First-principles data

According to r²SCAN+D3(BJ), AuCl3 (P21/c) (at 2 GPa) has a V/N of 23.3 Å^3/atom. As measured, AuCl3 (P21/c) at ambient pressure has a volume of 26.81 Å³/atom (diffraction).
At the HSE06 hybrid DFT level, SbAs3S4Te2 (Cm) shows a V/N of 33.1 Å^3/atom.